Task: estimate the QSGW with the vertex result for ZnSnSb2 [I-42d].
Answer: fundamental gap from vertex-corrected quasiparticle self-consistent GW 0.48 eV and Eg^dir (QSGW + vertex) 0.48 eV
Measurements on it find a band gap of 0.4 eV (chalcopyrite, 298 K) and a band gap of 0.4 eV.